First-principles data

Within DFT (r2SCAN), monoclinic AlNbO4 is found to have an electronic permittivity of 3.83, an ionic permittivity of 7.34, a refractive index of 1.96, a birefringence of 0.090, a reflectance below the gap of 0.105 and an electronic polarisability of 8.20 Å³ per formula unit. Within DFT (PBEsol), the (100) surface plane of CsClF2 (C2/m) (12.5 Å thick film) is found to have a surface ionization energy of 6.88 eV. Within rVV10, W3VGeSi7 (P4mm) is found to have an energy of formation of -0.17 eV/atom. Within DFT (r2SCAN), NiPd6Au (P4/mmm) is found to have a cohesive energy of 4.10 eV/atom and a density of 12.53 g/cm³. amorphous LaSmO3 on GaN was studied in DFT (r2SCAN) (remark: a learned potential made the glass), where its insulator density equals 6.449 g/cm³ and its insulator's optical permittivity equals 4.057. melt-quenched amorphous tin-germanium-silicon-tellurium (14 at.% Sn, 23 at.% Ge, 6 at.% Si and 57 at.% Te) was studied in r²SCAN+rVV10 (remark: a learned potential made the glass; this method failed its lab check; its conductivities tend to be low), where its Allen-Feldman thermal conductivity at 300 K equals 0.148 W/(m K) and its thermal diffusivity at 300 K equals 0.121 mm²/s. Within hybrid DFT (HSE06), SrAl2Se2S2 (Cccm) is found to have an electronic permittivity of 4.59, a refractive index of 2.14, a birefringence of 0.181, a reflectance below the gap of 0.132 and an electronic polarisability of 22.7 Å³ per formula unit. When C6H18Cl4P2Si (P21/c) is measured, the volume is 11.17 Å³/atom (120 K, diffraction). C6H18Cl4P2Si (P21/c) was studied in r²SCAN+D3(BJ), where its volume equals 10.9 Å³/atom. Within DFT (r2SCAN), a neutral Th vacancy defect (VTh) in ThPb3 (Pm-3m) (Th-rich) is found to have a defect formation energy of 1.48 eV. Within RPA@r²SCAN, Hf2AuAl (I4/mmm) is found to have an energy of formation of -0.37 eV/atom. The (10-11) surface plane of Ca2MgO3 (P-3m1) (top layer a half-occupied layer of O, then Ca, O and Mg, from the bulk band edges) was studied in DFT (r2SCAN), where its surface ionization energy equals 4.89 eV. Within the study of adsorption in HSE06+D4 (starting from r²SCAN's structures), the (001) surface of ZrSiPo (P4/nmm) is found to have an adsorption energy of O by HSE06+D4 of 0.98 eV, an adsorption energy of S by HSE06+D4 of 0.97 eV and an adsorption energy of O less that of S by HSE06+D4 of 0.015 eV.